Calculated properties

According to r2SCAN with the coupling to phonons, rhombohedral molybdenum diboride (MoB2) [R-3m, No. 166] (spin-orbit: if heavy) has a Sommerfeld coefficient γ (r2SCAN, SOC-corrected where applicable) of 1.00 mJ/(mol K²). In experiments on MoB2 (phase not stated), the Sommerfeld coefficient is 3.39 mJ/(mol K²).
According to r2SCAN with the coupling to phonons, ZrB12 [Fm-3m] (spin-orbit: if heavy) has a Sommerfeld coefficient γ (r2SCAN, SOC-corrected where applicable) of 4.93 mJ/(mol K²). Experiment gives ZrB12 (Fm-3m) a Sommerfeld coefficient of 4.4 mJ/(mol K²) (at low temperatures, from the heat capacity, on a single crystal).
According to r2SCAN with the coupling to phonons, hcp Mg [P63/mmc] (spin-orbit: if heavy) has a Sommerfeld coefficient γ (r2SCAN, SOC-corrected where applicable) of 1.09 mJ/(mol K²). Experiment gives it a Sommerfeld coefficient of 1.34 mJ/(mol K²) (rough value, low-temperature heat capacity).
According to Eliashberg theory (on r2SCAN's linear response, with PBEsol's spin-orbit correction), trigonal iridium ditelluride (IrTe2) [P-3m1, No. 164] has a Sommerfeld coefficient γ (r2SCAN, SOC-corrected where applicable) of 8.21 mJ/(mol K²), a superconducting transition temperature from anisotropic Eliashberg theory in r2SCAN, including any correction for spin-orbit coupling of 4.3 K, an EPC constant λ of 0.82, a T_c (iso. Eliashberg, r2SCAN, incl. any SOC correction) of 4.2 K, a relative width of the superconducting gap distribution on the Fermi surface in r2SCAN, with any spin-orbit coupling correction of 25 % and an intrinsic London penetration depth from r²SCAN, with any correction for spin-orbit coupling of 63 nm. In the lab, IrTe2 (C2/m) shows a Sommerfeld coefficient of 1.8 mJ/(mol K²) (at low temperatures, from the heat capacity, on a polycrystal).
According to r2SCAN with the coupling to phonons, fluorite-type cobalt disilicide [Fm-3m, No. 225] (spin-orbit: if heavy) has a Sommerfeld coefficient γ (r2SCAN, SOC-corrected where applicable) of 3.15 mJ/(mol K²). Experimentally, it has a Sommerfeld coefficient of 3.69 mJ/(mol K²) (low-temperature specific heat).
According to r2SCAN with the coupling to phonons, CsCl-type ScPd has a Sommerfeld coefficient γ (r2SCAN, SOC-corrected where applicable) of 3.81 mJ/(mol K²). When ScPd (Pm-3m) is measured, the Sommerfeld coefficient is 3.68 mJ/(mol K²) (CsCl type).
At the Eliashberg theory (on r2SCAN's linear response, with PBEsol's spin-orbit correction) level, tetragonal PdBi2 [I4/mmm, No. 139] shows a Sommerfeld coefficient γ (r2SCAN, SOC-corrected where applicable) of 10.01 mJ/(mol K²), a superconducting transition temperature from anisotropic Eliashberg theory in r2SCAN, including any correction for spin-orbit coupling of 6.7 K, an EPC constant λ of 1.69, a T_c (isotropic Migdal–Eliashberg) of 6.5 K, a relative width of the superconducting gap distribution on the Fermi surface in r2SCAN, with any spin-orbit coupling correction of 27 % and an intrinsic London penetration depth from r²SCAN, with any correction for spin-orbit coupling of 67 nm. Experimentally, PdBi2 (I4/mmm) has a Sommerfeld coefficient of 7.56 mJ/(mol K²) (β, single crystal, specific heat) and a superconducting temperature of 5.4 K (by resistivity and magnetisation, on a single crystal). Experimentally, PdBi2 (alpha, monoclinic centrosymmetric, C2/m) has an electron–phonon coupling constant of 0.54 (single crystal, by McMillan's formula, heat capacity with McMillan analysis).
According to Eliashberg theory (on r2SCAN's linear response, with PBEsol's spin-orbit correction), tetragonal Ta2Se [P4/nmm, No. 129] has a Sommerfeld coefficient γ (r2SCAN, SOC-corrected where applicable) of 10.42 mJ/(mol K²), a superconducting transition temperature from anisotropic Eliashberg theory in r2SCAN, including any correction for spin-orbit coupling of 7.0 K, an EPC constant λ of 0.89, a T_c (isotropic Migdal–Eliashberg) of 6.4 K, a relative width of the superconducting gap distribution on the Fermi surface in r2SCAN, with any spin-orbit coupling correction of 41 % and an intrinsic London penetration depth from r²SCAN, with any correction for spin-orbit coupling of 127 nm. When it is measured, the Sommerfeld coefficient is 12.39 mJ/(mol K²) (from the low-temperature heat capacity, on a polycrystal), the electron–phonon coupling constant is 0.61 (layered tetragonal, tP6, ceramic, by McMillan's formula, heat capacity with McMillan equation) and the superconducting temperature is 3.8 K (by susceptibility, resistivity and heat capacity, on a polycrystal).